Within the Bethe-Salpeter equation (on r²SCAN's bands), PbUO4 (R-3m) is found to have an E_b^BSE (lowest singlet exciton) of 0.341 eV, a total oscillator strength of the first bright excitonic transition of 0.27 per nm³ and an exciton singlet–triplet splitting of 20.9 meV.
Within PBE, Cs2SiS4 (C2/m) is found to have a reciprocal of the direction-averaged inverse hole effective mass of 1.967 m0.
InTaF6 (R-3) was studied in r²SCAN+U, where its crystallographic density D_x equals 5.23 g/cc.
Within PBE, rutile platinic oxide is found to have a theoretical energy gap of 0.00 eV. Experimentally, PtO2 (P-3m1) has a band gap of 1.3 eV (film, optical).